{"formula": "Sc3IrC4 (Immm, 16 atoms per cell, polycrystal, powder X-ray diffraction)", "source": "measured", "unit-cell volume [Å³]": 185}
{"formula": "BaLu2NiO5 (Pnma, Z = 4, diffraction)", "source": "measured", "unit-cell volume [Å³]": 473}
{"formula": "K2Cd(CN)4 (spinel, Fd-3m, Z = 8)", "source": "measured", "unit-cell volume [Å³]": 2100}
{"formula": "NiPS (P213, 12 atoms per cell, diffraction)", "source": "measured", "unit-cell volume [Å³]": 170}
{"formula": "Ba2CaWO6 (I4/m, Z = 2, diffraction)", "source": "measured", "unit-cell volume [Å³]": 295}
{"formula": "Mg3P2 (cubic, Ia-3, Z = 16)", "source": "measured", "unit-cell volume [Å³]": 1740}
{"formula": "Cs2ZrCu3F12 (R-3m, hexagonal axes, Z = 3, 292 K, diffraction)", "source": "measured", "unit-cell volume [Å³]": 907}
{"formula": "C8H8I2NO2Rh (P-1, 44 atoms per cell, 150 K, diffraction)", "source": "measured", "unit-cell volume [Å³]": 647}
{"formula": "Nb2PbO6 (R3m, hexagonal axes, 81 atoms per cell, diffraction)", "source": "measured", "unit-cell volume [Å³]": 1100}
{"formula": "Mn3InC (Pm-3m, 5 atoms per cell, room-temperature powder XRD)", "source": "measured", "unit-cell volume [Å³]": 64}
{"formula": "TiO2 (rutile, P42/mnm, Z = 2)", "source": "measured", "unit-cell volume [Å³]": 62}
{"formula": "Cu2C3N14H10 (P-1, Z = 2, 293 K, diffraction)", "source": "measured", "unit-cell volume [Å³]": 615}
{"formula": "LaZn2 (Imma, Z = 4, diffraction)", "source": "measured", "unit-cell volume [Å³]": 272}
{"formula": "Ga6Nd (Ga6Pu type, P4/nbm, 14 atoms per cell)", "source": "measured", "unit-cell volume [Å³]": 273}
{"formula": "Cs3Ge4Au (Pmmn, Z = 2)", "source": "measured", "unit-cell volume [Å³]": 571}
{"formula": "BPO4 (H0_7, I-4, 12 atoms per cell)", "source": "measured", "unit-cell volume [Å³]": 125}
{"formula": "Co3SnInS2 (R-3m, hexagonal axes, Z = 3, powder X-ray diffraction)", "source": "measured", "unit-cell volume [Å³]": 330}
{"formula": "PH8IN4 (P4/nbm, 28 atoms per cell, diffraction)", "source": "measured", "unit-cell volume [Å³]": 346}
{"formula": "BeAu (P213, 8 atoms per cell, diffraction)", "source": "measured", "unit-cell volume [Å³]": 102}
{"formula": "Ti3Co5B2 (P4/mbm, Z = 2, 298 K)", "source": "measured", "unit-cell volume [Å³]": 219}
{"formula": "Co2P (P-62m, Z = 3)", "source": "measured", "unit-cell volume [Å³]": 99}
{"formula": "Fe (δ (bcc), Im-3m, 2 atoms per cell, high-temperature phase, X-ray diffraction)", "source": "measured", "unit-cell volume [Å³]": 25}
{"formula": "FeNi2S4 (violarite, Fd-3m, Z = 8, natural mineral, variable)", "source": "measured", "unit-cell volume [Å³]": 843}
{"formula": "Tl2Ba2Ca2Cu3O10 (tetragonal Tl-2223, I4/mmm, 38 atoms per cell, single crystal, 298 K, single-crystal x-ray diffraction)", "source": "measured", "unit-cell volume [Å³]": 532}